r2SCAN+U predicts that ZrNi4Cu3O12 (space group Im-3) has a plasma frequency of 1.70 eV, an RMS Fermi velocity of 2.51 ×10⁵ m/s, a product of resistivity and mean free path of 48.0 ×10⁻¹⁶ Ω m² and a transport spin polarisation of 100 %.

PBEsol gives ferruccite (NaBF4) (space group Cmcm) (ε_[001] = +2.4%, uniaxial) a V/N of 12.2 Å3/atom. As measured, unstrained NaBF4 (Cmcm) has a volume of 12.11 Å³/atom (diffraction).

r2SCAN predicts that Pt2SmSi2 (space group P4/nmm) has a plasma frequency of 4.85 eV, an RMS Fermi velocity of 5.80 ×10⁵ m/s, a product of resistivity and mean free path of 12.8 ×10⁻¹⁶ Ω m², a lowest Drude plasma frequency of 3.36 eV, a Drude plasma energy (maximum over directions) of 5.44 eV and a ρλ product along the best axis of 10.4 ×10⁻¹⁶ Ω m².

r2SCAN gives Hf2C (space group Fd-3m) a V/N of 16.4 Å3/atom.

r2SCAN predicts that MoNbN2 (space group Pmma) has a calculated E_g of 0.00 eV.

r2SCAN + SOC gives In5SnSb3Te (space group P1) (remark: The undoped crystal's own electrons and holes change the coefficient by 10 μV/K or more up to 10¹⁹ per cm³ at 300 K, up to 10¹⁹ at 600 K and up to 10²⁰ at 900 K, and the second set's often at heavier doping and lower temperature too. Those values, of which some even have their sign reversed, hang on the gap, and on giving electrons and holes the same relaxation time. r2SCAN usually makes a gap too narrow. HSE06 gives these bands a gap of 0.12 eV) an undoped conductivity σ divided by scattering time τ at room temperature of 0.41 ×10¹⁸ per Ω m s, an undoped conductivity σ divided by scattering time τ at 600 K of 1.1 ×10¹⁸ per Ω m s and an undoped conductivity σ divided by scattering time τ at 900 K of 2.0 ×10¹⁸ per Ω m s.

PBEsol predicts that In2CdSiN4 (space group I-42m) (under an applied pressure of 5 GPa) has a lowest zone-centre optic mode frequency (negative when imaginary) of 116.4 cm^-1.

r2SCAN + SOC predicts that hole-type charge carriers in Sn2Pt2NbSc (space group Pmn21) (remark: The undoped crystal's own electrons and holes change the coefficient by 10 μV/K or more up to 10¹⁸ per cm³ at 600 K and up to 10¹⁹ at 900 K, and the second set's often at heavier doping and lower temperature too. Those values, of which some even have their sign reversed, hang on the gap, and on giving electrons and holes the same relaxation time. HSE06 gives these bands a gap of 0.88 eV) has a Seebeck coefficient (1e+18 cm⁻³ doping, 300 K) of 548 uV/K, a Seebeck coefficient (1e+19 cm⁻³ doping, 300 K) of 350 uV/K, a Seebeck coefficient (1e+20 cm⁻³ doping, 300 K) of 158 uV/K and a Seebeck coefficient (1e+21 cm⁻³ doping, 300 K) of 30 uV/K.

r2SCAN predicts that NaP (space group P212121) has a max. polar LO freq. of 397 cm^-1.

HSE06 gives SbOF3 (space group P21/c) a calculated band gap of the monolayer of 4.56 eV.

r2SCAN+rVV10 predicts that InCs3S3 (space group C2/m) has a mean on-site force constant Φ_ii of Cs of 29 N/m, a mean on-site force constant Φ_ii of In of 169 N/m and a mean on-site force constant Φ_ii of S of 84 N/m.

r2SCAN+rVV10 gives C4H4O2N2 (space group P-1) a m_e* at 5° from b of 2.1 m_e, an electron m* at 9° relative to the a–b plane normal of 4.5 m_e and an electron eff. mass (16° off the (100) normal) of 11 m_e.

r2SCAN predicts that MgVRhIr (space group F-43m) has a color coordinate L* of 79, a CIELAB a* of 0.00, a yellowness (b*) of -2 and a chroma (C*_ab) of 2.

r2SCAN+rVV10 predicts that Ni2Se3 (space group Pmmn) has a V/N of 20.7 Å3/atom.

r2SCAN gives 4H-ZnSe (space group P63mc) a mass per unit volume of 5.27 g cm⁻³, an energy above the convex hull of competing phases of -525 meV atom⁻¹ and a cohesive energy of 2.84 eV/atom. In experiments on ZnSe (F-43m), the density is 5.27 g/cm³ (Irtran 4) and the cohesive energy is 125 kcal/mol.

mBEEF gives TlKS (space group P21/m) a calculated lowest direct bandgap of 2.237 eV.

r2SCAN+rVV10 predicts that tetragonal CdCu2GeSe4 has a mass per unit volume of 5.73 g cm⁻³, an energy above the convex hull of competing phases of 3 meV atom⁻¹ and a cohesive energy of 3.45 eV/atom. In the lab, it shows a density of 5.707 g/cm³ (stannite, 300 K, X-ray).

r2SCAN gives Ba2Pd2Ag15 (space group R-3m) a V/N of 20.2 Å3/atom.

r2SCAN+rVV10 predicts that SrCaW2O8 (space group I-4) (remark: doubtful) has a m_e* of 3.48 m_e.

r2SCAN gives Ba2CaPt2 (space group P4/mbm) a number of electrons in occupied 5p states per Ba atom of 6.0, a Ba 5p-band center vs. E_F (occupied states) of -13.62 eV, a number of electrons in occupied 5d states per Pt atom of 9.5 and a Pt 5d-band center vs. E_F (occupied states) of -2.53 eV.

rSCAN gives YTlS2 (space group R3m) a V/N of 26.3 Å3/atom.

r2SCAN gives HoNiO3 (space group Pnma) a compression modulus of 205 GPa.

r2SCAN predicts that Sn2CuAu2Ni (space group Immm) (ε_[001] = +2.25%, uniaxial) (remark: without LO-TO splitting) has a highest Γ-point phonon frequency of 181 cm^-1.

rVV10 predicts that TiP2O6F2 (space group P-3) has a compression modulus of 30 GPa.